Computed values

a-SiYLaOx (Si:Y:La = 69:23:8) by r2SCAN (remark: a learned potential made the glass) → formation energy -3.171 eV/atom
Sc3AlO in Pm-3m, #221 by r2SCAN → shear modulus 70 GPa, Young's modulus 174 GPa
MgCd2Sc6In3 in C2/m, #12 by r2SCAN → bulk modulus 71 GPa
Sc4Pd5Al in P4/mmm, #123 by r2SCAN → bulk modulus 128 GPa
Ga3Sn5 in Cmmm, #65 by r2SCAN → interband ε2 (0.5 eV) 93, interband ε2 (0.75 eV) 36, interband ε2 (1 eV) 25, interband ε2 (1.25 eV) 22, interband ε2 (1.5 eV) 30, interband ε2 (2 eV) 29
chalcostibite copper antimony disulphide by HSE06 → calculated band gap 1.69 eV [measured: band gap = 1.4 eV (powder, diffuse reflectance)]
Sb2SSeI2 in Pm, #6, atomically thin sheet, 3L by rVV10 (remark: doubtful) → surface ionization energy 5.48 eV
Zr2WMn3 in R-3m, #166 by r2SCAN → field gradient Vzz (Mn) -2.96 ×10²¹ V/m², field gradient's asymmetry (Mn) 0.43, quadrupole coupling size (Mn) 23.6 MHz, highest NQR line (Mn) 6.85 MHz
Hf2NbB6 in P6/mmm by r2SCAN → nearest neighbours (B–B) 1.80 Å, nearest neighbours (Nb–B) 2.48 Å, nearest neighbours (Hf–B) 2.49 Å
Na4GaCl5 in C2/m, #12 by DD-r2SCANH → calculated band gap 6.14 eV
K2Ni3S4 (0 0 1) in Fddd, #70, terminated by K over 2 S, from the bulk band edges by r2SCAN → surface ionization energy 3.18 eV
AgHgSbSe2 in P21/m, #11, CB electrons by HSE06+SOC → Seebeck coefficient at 300 K (doping 1e+18 per cm³) -600 μV/K, Seebeck coefficient at 300 K (doping 1e+19 per cm³) -407 μV/K, Seebeck coefficient at 300 K (doping 1e+20 per cm³) -229 μV/K, Seebeck coefficient at 300 K (doping 1e+21 per cm³) -57 μV/K
magnesium zirconium trioxide (11-20) in R3c, #161, terminated by half a plane of O over O, half a plane of O and Mg2Zr2, from the bulk band edges by r2SCAN → surface electron affinity 2.11 eV
ScHfZr3 in Cm by r2SCAN → density of states within about 0.2 eV of the Fermi level 1.408 states/eV per atom
CrFe5Ni6 in C2/m, #12 by r2SCAN+SOC → magnetic anisotropy constant 0.15 MJ/m³, magnetic anisotropy energy 0.011 meV per magnetic atom, magnetic anisotropy field 0.30 T, magnetic hardness parameter 0.34, bound on the energy product 235 kJ/m³, spin magnetisation 1.28 T
Ca2Pt3Al9 in Cmcm by r2SCAN → phonon-limited resistivity at 300 K along the best direction in r2SCAN 14.70 μΩ cm
Ca2PtAs2 in C2/m, #12 by r2SCAN → plasma frequency 2.25 eV, rms Fermi velocity 3.65 ×10⁵ m/s, resistivity times mean free path 41.7 ×10⁻¹⁶ Ω m², lowest plasma frequency 1.68 eV, highest plasma frequency 2.87 eV, resistivity times mean free path along best axis 34.9 ×10⁻¹⁶ Ω m²
Hf3Fe8Al in R3m by r2SCAN → sizes of spin moments (with spin-orbit coupling, Hf) 0.54 μB, sizes of spin moments (with spin-orbit coupling, Fe) 2.38 μB, net spin moment (with spin-orbit coupling) 15.03 μB per formula unit
Ca2YNbO6 in P21/c, #14 by r2SCAN shifted to the HSE06 gap → refractive index at long wavelengths 2.01, electronic permittivity 4.06, refractive index at 589 nm 2.06, birefringence at long wavelengths 0.021, birefringence at 589 nm 0.023, Abbe number 32
magnesium germanium diarsenide in I-42d, #122, at 300 kelvin by r2SCAN → cubic forces at classical thermal displacements percent of harmonic 18, four phonon percent of heat carrying phonons scattering 10, tunnelling percent of conductivity 1
orthorhombic-I hafnium(IV) oxide (0 1 0) in Pbca, #61, 10.0 Å thin film by HSE06 → surface ionization energy 8.13 eV
Y2Se2Te in Immm, #71 by PET-OMAD-S+D3(BJ) (machine-learned potential) → bulk modulus 39 GPa
Fr2AsCl5 in I4mm, #107 by HSE06 → calculated least direct gap 4.32 eV, calculated band gap with spin-orbit coupling 4.07 eV, calculated least direct gap with spin-orbit coupling 4.31 eV
Sc5Co2Sb in I4/mcm, #140 by r2SCAN → Curie temperature 118 K, mean field temperature 353 K, Curie Weiss temperature 353 K, magnon bandwidth 323 meV
Y5NiSb2 in Pnma, #62 by r2SCAN+rVV10 → nearest neighbours (Y–Ni) 2.72 Å, nearest neighbours (Y–Sb) 3.09 Å
Ca3SnI2 in Immm, #71 by r2SCAN+rVV10 → energy above hull 66 meV/atom, cohesive energy 3.42 eV/atom, density 3.94 g/cm³, formation energy with spin-orbit coupling -1.240 eV/atom
W3Pt11 in Amm2, #38 by r2SCAN → absorption of a small sphere in water (400 to 700 nm) 8.1 μm²/μm³, absorption of a small sphere in water (700 to 1350 nm) 3.1 μm²/μm³
V2FeCoIr2Al2 in P-4m2, #115 by r2SCAN → wavelength (dip in reflectance) 580 nm, reflectance (dip in reflectance) 48 %
TlAgSn2Cl6 in P1 by r2SCAN+rVV10 → volume 27.9 Å³ per atom
C6H8Be2F6N4 in C2/c by HSE06 → calculated band gap 4.77 eV
cubic CaZrF6 in Fm-3m by SevenNet-l3i5 (machine-learned potential) → volume 20.0 Å³ per atom
Pb5STe4 in R-3m, +2.25% biaxial strain in the (11-20) plane, other dimensions held by PET-OMat-S (machine-learned potential) → energy relative to the unstrained cell 9.139 meV/atom, mean in-plane stress, positive in tension 1.825 GPa